Simulation summary

## AgZnAl (P-3m1)
DFT-r2SCAN results
atomic volume: 15.8 A^3/atom

## half-Heusler TbNiBi
DFT-r2SCAN results
D<sub>calc</sub>: 10.57 g cm⁻³
formation energy with respect to competing phases: -16 meV atom⁻¹

## NbRuSi (F-43m), at the lattice parameters of VRuSi
DFT-PBEsol results
near-Fermi-level density of states (DOS, window half-width ≈ 0.2 eV): 1.047 states/eV per atom
average Fermi velocity: 3.672 10⁵ m/s

## Cu<sub>3</sub>InGa<sub>2</sub>O<sub>6</sub> (C2/m)
SCAN results
calculated E<sub>gap</sub>: 0.95 eV

## In6AsP2Sb3 (P31m), (10-10) surface, 20.1 Å film
WC results
remark: doubtful: the gap is so narrow that the bands may be crossed or inverted
calculated E<sub>gap</sub>: 0.14 eV

## L12 ScPd<sub>3</sub>
DFT-PBE results
atomic volume: 16.2 A^3/atom
experimental value: volume 15.63 Å³/atom (diffraction)

## Pt<sub>4</sub>AlSi (I4<sub>1</sub>/amd)
the RPA on formation and cohesion (on PBEsol's orbitals) results
RPA-calculated E<sub>form</sub>: -0.76 eV/atom

## TaNbSi (P3m1)
PET-OMAD-S (machine-learned potential) results
minimum optical phonon frequency ω<sub>min</sub> at the Γ point (imaginary modes negative): 152.6 cm-1

## hexagonal MgB<sub>2</sub>, (11-20) biaxial strain, ε = -1.6%
DFT-r2SCAN results
minimum optical phonon frequency ω<sub>min</sub> at the Γ point (imaginary modes negative): 356.8 cm-1
dimensionless electron–phonon coupling λ<sub>el</sub>-ph: 0.636
electronic mean free path ℓ at 300 K: 20.50 nm
experimental value: unstrained MgB2 (P6/mmm): electron–phonon coupling constant 0.89 (polycrystal, 87.7% dense, by McMillan's formula, McMillan formula with Tc = 39 K)

## ThSiH (Cmcm)
DFT-r2SCAN results
300 K resistivity of 8-nm-wide square nanowires calculated with the r²SCAN functional: 18.3 μΩ cm

## β-As<sub>2</sub>Te<sub>3</sub> (R-3m)
r2SCAN+D4 results
E<sub>exf</sub> per unit area: 18.2 meV/Å^2

## NaW<sub>2</sub>P<sub>3</sub> (P6<sub>3</sub>/mmc)
DFT-PBE results
net magnetic moment μ: 0.00 μB/atom

## ZrTeSe (C2/m)
r2SCAN+rVV10 results
D<sub>calc</sub>: 4.76 g cm⁻³
cohesive energy per atom: 4.96 eV/atom

## Rb2AgInCl6 double perovskite (Fm-3m)
r2SCAN+rVV10 results
D<sub>calc</sub>: 3.65 g cm⁻³
formation energy with respect to competing phases: 1 meV atom⁻¹
cohesive energy per atom: 3.23 eV/atom

## OsAlGe (P4mm)
DFT-r2SCAN results
heat of formation: -0.21 eV/atom

## AlB2-type NbB2 (P6/mmm)
DFT-PBEsol results
elastic Debye temperature θ<sub>D</sub>: 880.7 K
experimental value: Debye temperature 846 K (polycrystal, calorimetric, low-temperature specific heat)

## Ru<sub>7</sub>B<sub>3</sub> (P6<sub>3</sub>mc)
DFT-r2SCAN results
K<sub>0</sub>: 313 GPa

## AuCuO (Cmme), neutral Au monovacancy (V<sub>Au</sub>), periodic cell with 24 atoms
DFT-PBEsol results
mean radial displacement of the defect's first coordination shell (positive outward): -0.250 Å
maximum host-atom displacement Δr<sub>max</sub>: 0.252 Å

## Na2Li (I4/mcm)
DFT-r2SCAN results
ρ<sub>0λ</sub> along c: 12.50 10⁻¹⁶ Ω m²

## alpha-CsCl (Pm-3m)
PET-OMAD-S (machine-learned potential) results
remark: without LO-TO splitting
maximum zone-center phonon frequency (no LO-TO splitting): 91 cm-1
experimental value: CsCl (Pm-3m): highest zone-centre phonon 101 cm⁻¹ (film, far-infrared transmission)

## Th2OsN4 (I4/mmm)
DFT-PBEsol results
net magnetic moment μ: 0.00 μB/atom

## TaGa<sub>3</sub> (I4/mmm), (001) biaxial strain, ε = -1.2%
DFT-PBEsol results
bulk resistivity at room temperature: 24.6 μΩ cm

## MgNiCl<sub>4</sub> (R-3m)
r2SCAN+U results
remark: the magnetic order is undecided
net magnetic moment μ: 0.33 μB/atom

## K<sub>3</sub>BaMgSi (P4/nmm)
DFT-r2SCAN results
spectral width of the hyperbolic region: 0.00 eV
C* (CIE L*C*h): 8
color coordinate L*: 57
redness (a*): 7
CIE b*: -4
smallest principal plasma frequency ħω_p: 1.46 eV